DFT results

Within r²SCAN+U+rVV10, CrNbO5 (space group P21/c) is found to have an average volume per atom of 12.8 A^3/atom.
Within PBEsol, Hf2Co3Si4 (space group P21/c) is found to have an average volume per atom of 12.9 A^3/atom.
Mo3S3SeTe2 (space group Cm) was studied in rVV10, where its average volume per atom equals 21.7 A^3/atom.
Within r²SCAN+rVV10, ordered Sn0.25Ge0.75Te (space group R3m) is found to have an average volume per atom of 28.8 A^3/atom.
Within r²SCAN+D3(BJ), C8H9NS (space group P-1) is found to have an average volume per atom of 10.0 A^3/atom.
Within r²SCAN+rVV10, Si3As4O12 (space group I-43d) is found to have an average volume per atom of 13.7 A^3/atom.
Within r²SCAN+rVV10, C16H12N2S4 (space group P-1) is found to have an average volume per atom of 11.2 A^3/atom.
KAgO (space group I4/mmm) was studied in r2SCAN, where its average volume per atom equals 21.9 A^3/atom. In experiments on KAgO (I4/mmm), the volume is 22.40 Å³/atom (diffraction).
YRh4In (space group F-43m) was studied in r2SCAN, where its average volume per atom equals 16.9 A^3/atom.
Within r2SCAN, WFe2Be (space group Fm-3m) is found to have an average volume per atom of 11.7 A^3/atom.
Ca3Ag2Ga (space group P4/mmm) was studied in r2SCAN, where its average volume per atom equals 24.8 A^3/atom.
Within r2SCAN, Bi2RuFeO6 (space group P4/mmm) is found to have an average volume per atom of 12.2 A^3/atom.
Within r2SCAN, Ba3Sn4 (space group P42/mnm) is found to have an average volume per atom of 37.9 A^3/atom.
Ba3RaF8 (space group Pm-3m) was studied in PBEsol, where its average volume per atom equals 19.7 A^3/atom.
Within PBEsol, MgCdHgTe3 (space group Imm2) is found to have an average volume per atom of 34.0 A^3/atom.
Within r2SCAN, PbTh2N2 (space group I4/mmm) is found to have an average volume per atom of 24.1 A^3/atom.
Ni3O (space group P6322) was studied in r2SCAN (remark: doubtful), where its average volume per atom equals 10.4 A^3/atom.
Mn4O7F (space group P21) was studied in r²SCAN+U, where its average volume per atom equals 9.6 A^3/atom.
Within LDA, Fe2CoIr6 (space group P-31m) is found to have an average volume per atom of 12.9 A^3/atom.
Within r2SCAN, YCuAl (space group P-62m) is found to have an average volume per atom of 19.0 A^3/atom.
Mn5Ni (space group P-62m) was studied in MACE-MPA-0 (machine-learned potential), where its average volume per atom equals 11.1 A^3/atom.
Zn5SeS4 (space group I-4) was studied in HSE06, where its average volume per atom equals 20.6 A^3/atom.
full-Heusler Ru2TiSi was studied in r²SCAN+D3, where its average volume per atom equals 13.1 A^3/atom.
CaNiAu (space group Imma) was studied in r2SCAN, where its average volume per atom equals 17.9 A^3/atom.
Within r2SCAN, Sc4Pd3In (space group R-3m) is found to have an average volume per atom of 19.0 A^3/atom.
VIrGe (space group F-43m) was studied in HSE06, where its average volume per atom equals 16.1 A^3/atom.
Within PBEsol, Cd3Hg2S4Te (space group Imm2) (under 1 GPa) is found to have an average volume per atom of 26.2 A^3/atom.
YZn2Ga2 (space group I4/mmm) was studied in r2SCAN, where its average volume per atom equals 17.9 A^3/atom.
NbSe (space group P4/nmm) was studied in LAK, where its average volume per atom equals 21.9 A^3/atom.
Within SevenNet-l3i5 (machine-learned potential), Sr3Sc2Cu2O5Se2 (space group I4/mmm) is found to have an average volume per atom of 16.4 A^3/atom.
Mn5Au (space group Cmmm) was studied in PBEsol, where its average volume per atom equals 12.1 A^3/atom.
W-phase MgYZn2 was studied in LDA, where its average volume per atom equals 18.3 A^3/atom.